Simulation summary

Au₈AgMn₂ (C2/m, no. 12) / DFT-r2SCAN / C46 3.5 GPa
Ga₂InAu (P2₁/m, no. 11) / DFT-r2SCAN / Ga 4s orbital occupancy per atom 1.2 / barycentre of the filled part of the Ga 4s band referenced to the Fermi energy -5.94 eV / Ga 4p orbital occupancy per atom 2.0 / barycentre of the filled part of the Ga 4p band referenced to the Fermi energy -3.86 eV
SnZn₂Au₄Mg (R-3m, no. 166) / DFT-r2SCAN / mean Bader charge on magnesium atoms 1.65 e / mean Bader charge on gold atoms -0.84 e / mean Bader charge on zinc atoms 0.51 e / mean Bader charge on tin atoms 0.68 e
SiO₂(101) (P4₁2₁2) on CdSe(10-10) (P6₃mc), coincidence cell 2 / r2SCAN+rVV10 / W_sep 1.03 J/m2 / shortest interatomic distance across the interface 1.83 Å / interface dipole 1.28 eV
As₂₅S₁₉Se₂₉Te₂₇ glass / r2SCAN with HSE06's shift (remark: a learned potential made the glass) / index of refraction (n) for 1550 nm light 3.390
WTiS2Se2 (P-6m2), on the lattice of WNbS2Se2 / r2SCAN+D3(BJ) / frequency of the lowest Γ-point optical mode (negative values denote imaginary frequencies) 22.49 1/cm
HgAgSBr (Pmma, no. 51) / r2SCAN+rVV10 / electron effective mass along [100] 0.25 m₀ / c-axis electron effective mass 0.34 m₀ / electron effective mass me* along the b direction 0.42 m₀
AlCsAs₂Se₄S (P1, no. 1) / DFT-r2SCAN / formation energy from the elements -0.70 eV per atom
Y₄C₇ (P2₁/c, no. 14) / DFT-r2SCAN / dNN(C–C) 1.32 Å / shortest Y–C distance 2.44 Å
Hf₄AlN₂S (P-6m2, no. 187) / DFT-r2SCAN / PDOS(EF) of aluminum 3p orbitals per eV per atom of Al 0.15 / PDOS(EF) of hafnium 5d orbitals per eV per atom of Hf 0.48 / PDOS(EF) of nitrogen 2p orbitals per eV per atom of N 0.080 / PDOS(EF) of sulfur 3p orbitals per eV per atom of S 0.042
YTl₂CsF₆ (R-3, no. 148) / DFT-r2SCAN / me* (∥ ab) 0.71 m₀ / c-axis electron effective mass 0.52 m₀
RbSb2 (C2/m), (100) surface, ending in Rb over Sb / r2SCAN+rVV10 / mean in-plane tensile surface stress 0.1 N/m
Pm-3m FeNi3(100) on Fm-3m SrO(100) / r2SCAN+rVV10 (remark: this method failed a lab check: work of separation) / W_sep 1.58 J/m2
tetragonal Nb₅Ge₃ / AM05 / volume 16.2 Å³/atom
Rh₃Nb₂Ta (P4/mmm, no. 123) / DFT-r2SCAN / worst-axis resistivity scaling figure of merit ρ0 × λ 8.19 ×10⁻¹⁶ Ω m²
AgYSrSe₃ (Cmcm, no. 63) / r2SCAN + SOC / Seebeck coefficient at zero doping and 900 K with 1/τ(E) ∝ DOS(E) -239 μV K⁻¹
kesterite Ag2ZnGeS4 (I-4) / GW (G₀W₀@r2SCAN) / calculated minimum vertical gap between the valence and conduction bands 2.22 eV / Z_VBM 0.76 / quasiparticle renormalization factor Z at the CBM 0.80 / calculated band-gap energy (incl. SOC) 2.21 eV / calculated SOC-corrected minimum direct gap 2.21 eV; vs measured: Ag2ZnGeS4 (phase not stated): band gap = 2.5 eV (powder); Ag2ZnGeS4 (tetragonal, I-42m): band gap = 2.5 eV
ZnSnAs₂(110) (I-42d) on KI(110) (Fm-3m) / r2SCAN+rVV10 / W_sep 0.28 J/m2 / shortest interatomic distance across the interface 2.96 Å / interface dipole 1.33 eV
MoZrO₄ (I4₁/amd, no. 141), (111) surface plane / r2SCAN+rVV10 / E_surf 1.52 J/m2
RhMn₅ (Amm2, no. 38) / DFT-PBEsol / volume 10.9 Å³/atom
Ti₈GaN₄ (I4/m, no. 87) / DFT-r2SCAN / magnitude of the N quadrupole coupling constant 0.282 MHz / highest NQR transition frequency for N 0.273 MHz
SnFeLa (P4/nmm, no. 129) / DFT-r2SCAN / density of states at the Fermi energy including spin-orbit interaction 0.52 per eV per atom
Pnma PdSi(011) on Pnnm NiSb2(010) / r2SCAN+rVV10 / W_sep 1.53 J/m2 / shortest interatomic distance across the interface 2.18 Å / contact potential 0.143 eV
Cs2CN2 (Immm) / r2SCAN+rVV10 / energy above the convex hull 15 meV/atom / cohesive energy 4.38 eV per atom / mass per unit volume 3.71 g/cc
orthorhombic Y2TiO5 (Pnma), neutral O vacancy, site 4c at 0.27 0.25 0.38, O-rich / DFT-r2SCAN / formation energy before geometry optimization 6.11 eV / change in total magnetization 0.0 μB
Ta₂YSi₂ (I4/mmm, no. 139) / DFT-r2SCAN / formation energy from the elements -0.69 eV per atom
Mg2MnGa3 (Cmcm) / DFT-r2SCAN / Vzz(Mg) -0.40 ×10²¹ V/m² / magnesium electric field gradient (EFG) asymmetry parameter 0.45 / magnitude of the Mg quadrupole coupling constant 1.91 MHz / highest NQR transition frequency for Mg 0.553 MHz / Vzz(Mn) -1.96 ×10²¹ V/m² / manganese electric field gradient (EFG) asymmetry parameter 0.74
LiNbO3-type ZnGeO3 (R3c) / DFT-HSE06 / conduction-band effective mass 0.26 m₀
IrFeYSi₂ (I-4m2, no. 119), +2% biaxial strain parallel to (001) / DFT-r2SCAN / N(E) within ~0.2 eV of EF 0.382 states/eV per atom / energy difference ΔE with respect to the unstrained lattice 13.09 meV/atom / average of the two in-plane principal stresses (tension taken as positive) 6.601 GPa
sulvanite VCu₃S₄ / r2SCANh / volume 19.6 Å³/atom; vs measured: volume = 19.59 Å³/atom (diffraction)
W₂ZrO₈ (P2₁3, no. 198) / DFT-HSE06 / calculated minimum vertical gap between the valence and conduction bands 5.27 eV / calculated band-gap energy (incl. SOC) 5.16 eV; vs measured: band gap = 4.0 eV, band gap = 4.0 eV (powder)
PuRh3B2 (P6/mmm) / WC / N(E) within ~0.4 eV of EF 1.104 states/eV per atom / spin polarization around the Fermi energy 69.66 % / maximum local spin moment 4.897 μB